{"compound": "orthorhombic Ca3In2Y", "space_group": "Pmc21, no. 26", "method": "DFT (r2SCAN)", "interband contribution to ε2 at 3 eV": 6.8, "interband contribution to ε2 at 5 eV": 4.3}
{"compound": "AlB2-type DyGa2", "method": "DFT (r2SCAN)", "partial DOS of Dy 5d states at EF per eV and Dy atom": 0.69, "partial DOS of Ga 4s states at EF per eV and Ga atom": 0.011, "partial DOS of Ga 4p states at EF per eV and Ga atom": 0.16}
{"compound": "Cs2VBr5Cl", "space_group": "Fmm2", "method": "hybrid DFT (HSE06)", "largest sphere-integrated V moment magnitude [Bohr magnetons]": 0.99}
{"compound": "orthorhombic Al5CaPdPt", "space_group": "Imm2, no. 44", "method": "DFT (r2SCAN)", "density of states at the Fermi level [per eV per atom]": 0.28}
{"compound": "AgV2F11", "space_group": "I4/mcm", "method": "DFT (r2SCAN)", "n-type DOS effective mass [m_0]": 27, "effective DOS Nc (T = 300 K) [cm⁻³]": 3.6e+21, "energy separation to the next conduction band [eV]": 0.00, "hole eff. mass [m_0]": 16, "mh* (DOS) [m_0]": 13, "NV (300 K) [cm⁻³]": 1.2e+21}
{"compound": "tetragonal AgMg5Sn4", "space_group": "P4/mmm, no. 123", "method": "DFT (r2SCAN)", "L* (CIELAB colour)": 92, "colour parameter a*": -1, "b*": 2, "metric chroma C*ab": 2}
{"compound": "rhombohedral ordered TiPdGe0.5Si0.5", "space_group": "R3m, no. 160", "system": "+2.4% biaxial strain in the (0001) plane", "method": "DFT (r2SCAN)", "unit cell dimension a [Å]": 4.257, "lattice parameter c [Å]": 40.07, "D_calc [g/cc]": 6.486, "⟨dNN⟩ [Å]": 2.529, "minimum first-shell distance around Pd [Å]": 2.499, "maximum distance from Pd to its first-shell neighbors [Å]": 2.598}
{"compound": "(110)-oriented tetragonal GaO4Rh surface", "space_group": "I41md, no. 109", "system": "11.2 Å film", "method": "DFT (r2SCAN)", "density of states N(E) averaged over approximately EF ± 0.2 eV [states/eV per atom]": 0.557}
{"compound": "CaMn(SeO4)2", "space_group": "I-4m2", "method": "r2SCAN+U", "average second-order on-site IFC of Ca atoms [N/m]": 148, "average second-order on-site IFC of Mn atoms [N/m]": 71, "average second-order on-site IFC of Se atoms [N/m]": 949, "average second-order on-site IFC of O atoms [N/m]": 263}
{"compound": "cubic Cl6Fr2RbSc", "space_group": "Fm-3m, no. 225", "method": "hybrid DFT (HSE06)", "theoretical minimum direct energy gap [eV]": 5.74, "theoretical band gap with SOC [eV]": 5.72, "theoretical smallest same-k valence-to-conduction gap with SOC [eV]": 5.75}
{"compound": "monoclinic Cr2NpO8Pa", "space_group": "C2, no. 5", "method": "r2SCAN+U", "n-type DOS effective mass [m_0]": 13, "effective DOS Nc (T = 300 K) [cm⁻³]": 1.2e+21, "E(next same-spin CB) − E(lowest CB) [eV]": 0.09, "spin splitting between the conduction band edges [eV]": 0.57, "hole eff. mass [m_0]": 2.9, "mh* (DOS) [m_0]": 1.7}
{"compound": "cubic O3Sc2", "space_group": "Ia-3, no. 206", "system": "vacancy on the O sublattice (VO)", "method": "DFT (r2SCAN)", "trap level Et − Ev (2+/+) [eV]": 2.65, "trap level Et − Ev (+/0) [eV]": 3.48, "trap level Et − Ev (0/−) [eV]": 4.54}
{"compound": "orthorhombic Br2Cl2CuK2", "space_group": "Cmmm, no. 65", "method": "hybrid DFT (HSE06)", "theoretical Eg [eV]": 2.42}
{"compound": "(001)-oriented tetragonal ordered Hf0.25Zr0.75O2 surface", "space_group": "I-42m, no. 121", "system": "outermost layer 2 O, subsurface HfZr, from the bulk band edges", "method": "DFT (r2SCAN)", "CBM depth below vacuum [eV]": 3.52}
{"compound": "rhombohedral As2In2O7Sr", "space_group": "R32, no. 155", "method": "DFT (r2SCAN)", "average electronic dielectric constant": 3.12}
{"compound": "MgAl2Te4", "space_group": "I-4", "method": "hybrid DFT (HSE06)", "theoretical minimum direct energy gap [eV]": 2.98}
{"compound": "orthorhombic Mg4MnSe2Te3", "space_group": "Imm2, no. 44", "method": "HSEsol", "remark": "not the ground state", "theoretical Eg [eV]": 2.40}
{"compound": "orthorhombic Au2Ge4Rh2Sr3", "space_group": "Immm, no. 71", "method": "DFT (r2SCAN)", "L* (CIELAB colour)": 75, "colour parameter a*": 1, "b*": 6, "metric chroma C*ab": 6}
{"compound": "cubic Cu3PSe4", "space_group": "P-43m, no. 215", "method": "SG4", "density of states N(E) averaged over approximately EF ± 0.2 eV [states/eV per atom]": 0.338}
{"compound": "monoclinic Ga4SnZn4", "space_group": "C2/m, no. 12", "method": "DFT (r2SCAN)", "⟨V_Bader⟩(Zn) [Å³]": 15.6, "⟨V_Bader⟩(Ga) [Å³]": 18.1, "⟨V_Bader⟩(Sn) [Å³]": 24.3}
{"compound": "GaTaO4", "space_group": "Cmmm", "method": "r2SCAN + SOC", "r2SCAN+SOC band gap [eV]": 2.54, "experiment": "GaTaO4 (P2/c): band gap = 4.61 eV (powder, diffuse reflectance)"}
{"compound": "Sr3Ta6Si4O26", "space_group": "P-62m", "method": "DFT (r2SCAN)", "remark": "signs depend on the cell's orientation", "electro-optic coefficient r11 [pm/V]": -0.21}
{"compound": "orthorhombic S3Sr", "space_group": "Aea2, no. 41", "system": "S-site N (NS), site 8b at 0.14 0.17 0.64", "method": "hybrid DFT (HSE06)", "remark": "further charges may be stable", "trap level Et − Ev (0/−) [eV]": 1.06, "trap depth Ec − Et (0/−) [eV]": 0.96}
{"compound": "CaY2Au4In", "space_group": "R-3m", "method": "DFT (r2SCAN)", "L* (CIELAB colour)": 82, "colour parameter a*": -1, "b*": 7, "metric chroma C*ab": 7}